Calculated properties

GFN1-xTB (tight binding) run on Ga5AlP2As4 (R3, rhombohedral), +1.2% uniaxial strain along [1-100] (remark: without LO-TO splitting) finished: highest zone-center phonon = 359 cm-1
r2SCAN run on Co5Ga3 (Cmmm) (remark: without LO-TO splitting) finished: highest zone-center phonon = 287 cm-1
r2SCAN+rVV10 run on Bi8Te9 (R-3m, rhombohedral) (remark: without LO-TO splitting) finished: highest zone-center phonon = 144 cm-1
r2SCAN+rVV10 run on GaTe (R-3m) (remark: without LO-TO splitting) finished: highest zone-center phonon = 290 cm-1 [experiment: GaTe (monoclinic layered, C2/m): highest zone-centre phonon = 283 cm⁻¹ (single crystal, 300 K, micro-Raman)]
PBEsol run on L12 Pt3In (Pm-3m), +2.25% uniaxial strain along [111] (remark: without LO-TO splitting) finished: highest zone-center phonon = 186 cm-1
r2SCAN run on Ag2GaAlS4 (I-4) (remark: without LO-TO splitting) finished: highest zone-center phonon = 433 cm-1
HSEsol run on K3BiSe4 (Cmmm) (remark: without LO-TO splitting) finished: highest zone-center phonon = 191 cm-1
PBEsol run on Rh7Co2 (P-31m, trigonal) (remark: not the ground state; without LO-TO splitting) finished: highest zone-center phonon = 258 cm-1
HSE06 run on Cr2Ta2C3 (C2/m, monoclinic) (remark: without LO-TO splitting) finished: highest zone-center phonon = 772 cm-1
r2SCAN+D3(BJ) run on ordered NbS1.75Se0.25 (Cm, monoclinic) (remark: without LO-TO splitting) finished: highest zone-center phonon = 394 cm-1
PBEsol run on MgVO3 (Cmcm, orthorhombic), +0.8% biaxial strain in the (100) plane (remark: without LO-TO splitting) finished: highest zone-center phonon = 967 cm-1
HSE06 run on VMoO2 (R-3m, rhombohedral) (remark: without LO-TO splitting) finished: highest zone-center phonon = 664 cm-1
HSE06 run on Pb4SSe2Te (R3m, rhombohedral), +3% biaxial strain in the (11-20) plane, other dimensions held (remark: without LO-TO splitting) finished: highest zone-center phonon = 199 cm-1
PBEsol run on Ti2Ru3Sn (P-3m1) (remark: without LO-TO splitting) finished: highest zone-center phonon = 264 cm-1
PET-OMat-S (machine-learned potential) run on CrFe4Co (F-43m, cubic), on the lattice of CrFe4Pd (remark: without LO-TO splitting) finished: highest zone-center phonon = 391 cm-1
r2SCAN run on BaCaOS (P63mc, hexagonal) (remark: without LO-TO splitting) finished: highest zone-center phonon = 547 cm-1